With DFT-HSE06, we obtain for monoclinic NaGaGe2O6 (C2/c) a calculated smallest valence-to-conduction band separation at the same k-point of 5.05 eV and a calculated fundamental gap including spin–orbit effects of 4.80 eV.
With r2SCAN+rVV10, we obtain for LiBiS2 (C2/c) a calculated smallest valence-to-conduction band separation at the same k-point of 1.60 eV.
With DFT-HSE06, we obtain for C12H14N2O2S (P21) a calculated smallest valence-to-conduction band separation at the same k-point of 4.77 eV and a calculated fundamental gap including spin–orbit effects of 4.69 eV.
Calculations on mullite-type Al8O5(BO4)(BO3)3 with DFT-HSE06 yield a calculated smallest valence-to-conduction band separation at the same k-point of 6.20 eV and a calculated fundamental gap including spin–orbit effects of 6.19 eV.
Calculations on tetragonal BaSrHfO4 (I4mm) with DFT-HSE06 yield a calculated smallest valence-to-conduction band separation at the same k-point of 5.33 eV, a calculated fundamental gap including spin–orbit effects of 5.20 eV and a calculated minimum vertical band gap in the presence of SOC of 5.27 eV.
With DFT-HSE06, we obtain for MnIrO4 (P21/c) a calculated smallest valence-to-conduction band separation at the same k-point of 1.24 eV.
With DFT-HSE06, we obtain for alpha-Zn3(PO4)2 (C2/c) a calculated smallest valence-to-conduction band separation at the same k-point of 5.58 eV and a calculated fundamental gap including spin–orbit effects of 5.58 eV.
With DFT-HSE06, we obtain for rhombohedral NiPtF6 (R-3) a calculated smallest valence-to-conduction band separation at the same k-point of 4.31 eV and a calculated fundamental gap including spin–orbit effects of 4.23 eV.
With DFT-HSE06, we obtain for hexagonal CaWN2 (P63/mmc) a calculated smallest valence-to-conduction band separation at the same k-point of 1.67 eV and a calculated fundamental gap including spin–orbit effects of 0.68 eV.
With DFT-HSE06, we obtain for monoclinic Zn3Be2Te5 (C2) a calculated smallest valence-to-conduction band separation at the same k-point of 3.01 eV, a calculated fundamental gap including spin–orbit effects of 2.48 eV, a volumetric mass density of 5.42 g/cm3 and an energy relative to competing phases of 13 meV per atom. Experiment gives Zn3Be2Te5 (alloy, F-43m) a smallest direct gap of 2.97 eV (film, doped, 295 K, optical absorption edge).
With DFT-HSE06, we obtain for triclinic TlCuCoCl5 (P1) a calculated smallest valence-to-conduction band separation at the same k-point of 1.97 eV and a calculated fundamental gap including spin–orbit effects of 1.95 eV.
Calculations on monoclinic AgCdGaTe3 (Cm) with DFT-HSE06 yield a calculated smallest valence-to-conduction band separation at the same k-point of 0.75 eV, a calculated fundamental gap including spin–orbit effects of 0.60 eV and a calculated minimum vertical band gap in the presence of SOC of 0.60 eV.